Computed values

## rhombohedral O3 Sc2 (space group R-3c)
r²SCAN results
volume: 11.8 A^3/atom
experimental value: O3 Sc2 (Ia-3): volume 11.92 Å³/atom (diffraction)

## tetragonal Au3 In4 Pt1 Sr2 (space group P-4m2)
r²SCAN results
resistivity–mean free path product along the worst axis: 32.9 ×10⁻¹⁶ Ω m²